{"compound": "Ag2PtF6", "space_group": "R-3", "system": "(0001) surface, ending in 3 F over Ag", "method": "r2SCAN+rVV10", "direction-averaged surface stress (tensile positive) [N/m]": 0.0}
{"compound": "NaBaP3O9·3H2O", "space_group": "P-1", "method": "r²SCAN", "B_0 [GPa]": 30}
{"compound": "KO3Pd2", "space_group": "R-3m, no. 166", "system": "calculated at 300 K", "method": "r²SCAN", "median group speed of heat-carrying modes in the direction of best heat conduction [km/s]": 2.3, "median phonon lifetime (heat-carrying modes, κ_max direction) [ps]": 10}
{"compound": "Ru3Tc", "space_group": "P6_3/mmc, no. 194", "method": "r²SCAN", "unscreened Drude ħω_p [eV]": 6.48, "minimum unscreened plasma energy over polarizations [eV]": 6.12, "energy of the lowest-lying plasmon [eV]": 10.79, "solar absorptance at zero transmittance [%]": 30, "visible light transmission (VLT) through a 10 nm film [%]": 5, "hyperbolic window width [eV]": 0.00}
{"compound": "C7H8S", "space_group": "P2_1/c, no. 14", "method": "r2SCAN+rVV10", "bulk/shear modulus ratio": 1.87, "longitudinal wave speed c_L [km/s]": 3.76, "transverse sound velocity [km/s]": 2.10, "Debye velocity [km/s]": 2.34, "Debye characteristic temperature [K]": 329, "glass limit of κ_lat [W/m·K]": 0.99}
{"compound": "Mo9ScY2", "space_group": "R-3m, no. 166", "method": "r²SCAN", "V/N [Å^3/atom]": 19.0}
{"compound": "Sr2ScRuO6", "space_group": "Fm-3m", "method": "r²SCAN", "remark": "has imaginary modes; without LO-TO splitting", "ω_max(Γ) [1/cm]": 830}
{"compound": "BaSbO3", "space_group": "C2/m", "method": "GGA-PBEsol", "remark": "without LO-TO splitting", "ω_max(Γ) [1/cm]": 568, "experimental value": "BaSbO3 (breathing-distorted cubic perovskite, Fm-3m): highest zone-centre phonon 672 cm⁻¹ (powder, Raman scattering)"}
{"compound": "Bi2LaPd9", "space_group": "P4/mmm, no. 123", "method": "r²SCAN", "worst-axis resistivity scaling figure of merit ρ_0 × λ [×10⁻¹⁶ Ω m²]": 43.3}
{"compound": "CrS6Sc3", "space_group": "R-3, no. 148", "method": "r2SCAN + SOC", "spin magnetisation [T]": 0.17}
{"compound": "Ba10LaBi9O30", "space_group": "P-1", "method": "r2SCAN shifted to the HSE06 gap", "calculated absorption threshold measured from the band-gap energy [eV]": 0.39, "energy at which direct absorption first reaches 10 per micrometre [eV]": 1.67, "α at 589 nm (direct transitions only) [per μm]": 28, "theoretical maximum power conversion efficiency of a 0.5 μm thick solar cell from direct absorption [%]": 21.4}
{"compound": "HfS6Zr", "space_group": "Pm, no. 6", "method": "r2SCAN + SOC", "S (undoped, highest-σ direction, 900 K) [μV K⁻¹]": -264, "thermopower S at 900 K (undoped, direction of second-highest electrical conductivity) [μV K⁻¹]": -462, "Seebeck coefficient α without doping (third most conductive axis, T = 900 K) [μV K⁻¹]": 766}